Computed values

Task: estimate the DFT-r2SCAN result for V6MnAl (space group Pm-3).
Answer: optical dielectric constant (real part, 633 nm) -8.9 and imaginary part of the dielectric constant at a wavelength of 633 nm 29

Q: What does r2SCAN + SOC give for HfMn2Ge2 (space group I4/mmm)?
A: The orbital moment of Hf for c-axis magnetisation is 0.005 μB.

Task: estimate the DFT-r2SCAN result for Na2SiO3 (space group Cmc21) (at a temperature of 300 K).
Answer: a-axis lattice thermal conductivity 4.6 W/(m·K), phonon thermal conductivity along b 4.8 W/(m·K) and κ_L along c 7.5 W/(m·K)

Task: estimate the DFT-r2SCAN result for MgIrAsO6 (space group P-31c).
Answer: iridium 5d density of states at the Fermi energy per eV per iridium atom 0.51, arsenic 4s density of states at the Fermi energy per eV per arsenic atom 0.017, arsenic 4p density of states at the Fermi energy per eV per arsenic atom 0.008 and oxygen 2p density of states at the Fermi energy per eV per oxygen atom 0.082

Task: estimate the r2SCAN + SOC result for holes in the valence band of SrB2O4 (space group Pbcn).
Answer: 600 K Seebeck coefficient when doped to 1e+18 carriers per cubic centimeter 784 μV/K, 600 K Seebeck coefficient when doped to 1e+19 carriers per cubic centimeter 585 μV/K, 600 K Seebeck coefficient when doped to 1e+20 carriers per cubic centimeter 387 μV/K and 600 K Seebeck coefficient when doped to 1e+21 carriers per cubic centimeter 194 μV/K

Task: estimate the r2SCAN+rVV10 and r2SCAN result for Ge2SiAs3 (space group C2/m).
Answer: effective longitudinal optical phonon frequency 28 meV

Q: What does r2SCAN with HSE06 band edges give for N on O's site in Li2Mg2(SO4)3 (space group Pbcn) (site 8d at 0.18 0.17 0.74, in the growth that favours it most)?
A: The formation energy with the Fermi level at midgap is 2.69 eV.

Q: What does DFT-r2SCAN give for Mg2NbN3 (space group C2/c)?
A: The mean atoms-in-molecules (AIM) basin volume for Mg is 5.0 Å3, the mean atoms-in-molecules (AIM) basin volume for Nb is 10.8 Å3 and the mean atoms-in-molecules (AIM) basin volume for N is 17.6 Å3.

Q: What does DFT-r2SCAN give for Bi2Pd3S2 (space group I213)?
A: The plasma frequency is 3.4 eV, the v_F,rms is 0.65 ×10⁶ m/s, the logarithmic moment ω_ln of the Eliashberg function is 7.4 meV, the Allen–Dynes root-mean-square phonon frequency ω_2 is 12 meV, the EPC constant λ × second moment of the phonon energy ⟨ω²⟩ is 51 meV² and the λ-weighted median phonon energy is 6.6 meV.

Q: What does rev-vdW-DF2 give for Mg2NCl (space group P-6m2)?
A: The density is 2.204 g/cm³, the mean nearest-neighbour distance is 2.202 angstrom, the length of lattice vector a is 3.724 angstrom, the lattice constant c is 18.45 angstrom and the first-shell ⟨d⟩ at the Mg site is 2.151 angstrom.

Q: What does DFT-r2SCAN give for RuSr4O6 (space group R-3c)?
A: The ΔE_f is -2.58 eV per atom.

Q: What does r2SCAN+rVV10 give for TeS2 (space group R-3m)?
A: The electron effective mass in the ab plane is 0.15 m_e and the electron effective mass along the c axis is 0.65 m_e.

Q: What does HSE06 + SOC give for holes in Ba3SrS4 (space group Cmmm)?
A: The 600 K Seebeck coefficient when doped to 1e+18 carriers per cubic centimeter is 718 μV/K, the 600 K Seebeck coefficient when doped to 1e+19 carriers per cubic centimeter is 521 μV/K, the 600 K Seebeck coefficient when doped to 1e+20 carriers per cubic centimeter is 328 μV/K and the 600 K Seebeck coefficient when doped to 1e+21 carriers per cubic centimeter is 163 μV/K.

Q: What does DFT-r2SCAN give for Cr3Mg2DyS8 (space group R-3m)?
A: The density is 3.66 g/cm³ and the energy above the convex hull of competing phases is 53 meV per atom.

Task: estimate the DFT-r2SCAN result for LiK2AsF6 (space group Fm-3m).
Answer: energy offset between the first and second valence bands 2.61 eV

Q: What does r2SCAN with HSE06 band edges give for a Sb_Ge center in ordered ZnGeAs1.5P0.5 (space group C2)?
A: The no. of unpaired e⁻ (charge +1) is 0.00 and the no. of unpaired e⁻ (charge 0) is 1.

Task: estimate the GW (G0W0@r2SCAN) result for ZrGeO4 (space group I41/amd).
Answer: calculated band gap E_g 6.89 eV

Q: What does DFT-r2SCAN give for Ir2ZnS4 (space group Fd-3m)?
A: The calculated band gap E_g is 1.26 eV.

Task: estimate the DFT-PBEsol result for RbCl2F (space group P4/mmm) (remark: doubtful: two programs disagree under PBEsol).
Answer: static k value 32.8

Q: What does DFT-r2SCAN give for BiCu2O6P (space group Pnma) (at a temperature of 600 K)?
A: The a-axis lattice thermal conductivity is 0.82 W/(m·K), the phonon thermal conductivity along b is 2.4 W/(m·K) and the κ_L along c is 1.2 W/(m·K).

Q: What does r2SCAN+rVV10 give for alpha-UO4H2 (111) (H termination above O, from the bulk band edges)?
A: The E_vac − E_CBM is 4.80 eV.

Experiment gives SnCoNb (F-43m) a thermal conductivity of 10.8 W/(m K) (polycrystal, 95% dense, 295 K, less the electrons' part, laser flash).
Q: What does DFT-r2SCAN give for SnCoNb (space group F-43m) (at a temperature of 300 K)?
A: The lattice thermal conductivity is 23 W/(m·K), the lattice thermal conductivity without isotope scattering is 23 W/(m·K), the lattice thermal conductivity at a grain size of 100 nm is 14 W/(m·K), the thermal diffusivity α (lattice only) is 10 mm²/s, the C_V is 2.20 MJ/(m³ K) and the heat-capacity-weighted anharmonic phonon linewidth as a percentage of frequency is 0.57.

Q: What does DFT-r2SCAN give for L12 AlCu3 (110) (a half-occupied layer of Cu termination above CuAl)?
A: The mean tensile surface stress (τ_11 + τ_22)/2 is 2.0 N/m.

Q: What does r2SCAN+rVV10 give for cubic Cu3Au(100) deposited on cubic ZrN(100)?
A: The interface separation energy is 2.44 J/m2, the d_min (film–substrate) is 2.08 angstrom and the work function of Cu3Au minus that of ZrN is 2.49 eV.